* Ra2CeNbO6 (space group C2/m, #12): r²SCAN+U cell volume per atom 16.5 A^3/atom
* B2 neptunium monoarsenide: DFT (PBEsol) cell volume per atom 20.2 A^3/atom; vs lab value: NpAs (Fm-3m): volume 24.67 Å³/atom (diffraction)
* Ag4MnO3S (space group P1): r²SCAN+rVV10 cell volume per atom 14.8 A^3/atom
* Na2Er2B2TeO10 (space group P21/c): r2SCAN meta-GGA cell volume per atom 11.8 A^3/atom; vs lab value: volume 11.94 Å³/atom (293 K, diffraction)
* Cu2CoTeO6 (space group C2/c): r²SCAN+U cell volume per atom 11.2 A^3/atom
* AgBiCu15Ga8Al7Te32 (space group P-4, #81): HSEsol cell volume per atom 27.3 A^3/atom
* Ge2Sb2Se5 (space group P-3m1, #164): r²SCAN+D4 cell volume per atom 25.0 A^3/atom
* V4FeGaC2 (space group P-6m2, #187): r2SCAN meta-GGA cell volume per atom 11.5 A^3/atom
* K2RbSc3Te6 (space group Cm, #8): PET-MAD-S 1.6+D3(BJ) (machine-learned potential) cell volume per atom 32.5 A^3/atom
* Sc4B3Bi (space group Pcca, #54): r2SCAN meta-GGA cell volume per atom 16.2 A^3/atom
* CsRb2At3 (space group P-3m1, #164), +0.5% isotropic strain within the (0001) plane: DFT-LDA cell volume per atom 51.0 A^3/atom
* AcAu3Ga2 (space group Pnma, #62): r2SCAN meta-GGA cell volume per atom 21.4 A^3/atom
* ScHfTi (space group Ama2): r2SCAN meta-GGA cell volume per atom 21.2 A^3/atom
* LaBiO4 (space group C2/c, #15): r2SCAN meta-GGA cell volume per atom 14.9 A^3/atom
* CsRbBr2Cl4 (space group P-3m1, #164), superlattice with 3/3 periodicity: SevenNet-l3i5 (machine-learned potential) cell volume per atom 35.2 A^3/atom
* CsErZnSe3 (space group Cmcm): revPBE+D3 cell volume per atom 28.9 A^3/atom; vs lab value: volume 29.45 Å³/atom (153 K, diffraction)
* Bi2FeO6 (space group P321, #150): r²SCAN+rVV10 cell volume per atom 12.8 A^3/atom
* NaAlAsH (space group P6_3mc, #186), +2% strain applied along the [11-20] axis: DFT (PBEsol) cell volume per atom 18.6 A^3/atom
* Y2AgAu6 (space group C2/m, #12): r2SCAN meta-GGA cell volume per atom 20.1 A^3/atom
* MgAu4Zn2Ga (space group R-3m, #166): r2SCAN meta-GGA cell volume per atom 16.3 A^3/atom
* LuGa(BO3)2 (space group R-3, #148): r2SCAN meta-GGA cell volume per atom 9.8 A^3/atom
* TiV2C2 (space group R-3m, #166): SG4 cell volume per atom 10.4 A^3/atom
* Zr2FeCo (space group P4/mmm): r2SCAN meta-GGA cell volume per atom 16.4 A^3/atom
* Rh2PdZn9 (space group P4/mmm, #123): r2SCAN meta-GGA cell volume per atom 13.6 A^3/atom